DFT results

## In2TeSe (space group Cm), sheet, 1 layer
PET-OMat-S+D3(BJ) (machine-learned potential) results
energy of cleavage: 0.30 J/m²

## ClF3 (space group P1)
r2SCAN+rVV10 results
D_calc: 2.47 g/cm³
signed distance to the hull of all other phases (positive above): 39 meV atom⁻¹
cohesion energy: 1.69 eV per atom
lab value: ClF3 (solid, Pnma): density 2.53 g/cm³ (153 K)

## TiGa2 (space group P6/mmm)
PET-OMat-S (machine-learned potential) results
lowest zone-center optical phonon frequency (negative if imaginary): 64.86 cm^-1

## cubic perovskite SrCsF3
PBE results
D_calc: 4.10 g/cm³
signed distance to the hull of all other phases (positive above): 2 meV atom⁻¹
cohesion energy: 4.57 eV per atom

## orthorhombic GeS (space group Pnma)
rSCAN results
direction-averaged hole mass mh (harmonic mean): 0.542 m_0
lab value: hole mass 1.59 m_e (orthorhombic layered, along b, 77 K, ARPES)

## Sr3Sc2O5Cl2 (space group I4/mmm)
r2SCAN+rVV10 results
D_calc: 4.25 g/cm³
signed distance to the hull of all other phases (positive above): -2 meV atom⁻¹
cohesion energy: 6.03 eV per atom

## PbMnI4 (space group P2/m)
r2SCAN+U+rVV10 results
site magnetic moment (max.): 4.65 Bohr magnetons
magnetisation μ0M: 0.00 T
energetic preference for ferromagnetism over the lowest-lying alternative ordering: -1 meV per magnetic atom

## ZnCd2Te3 (space group Cc, No. 9)
r2SCAN+rVV10 results
average volume per atom: 32.3 Å^3/atom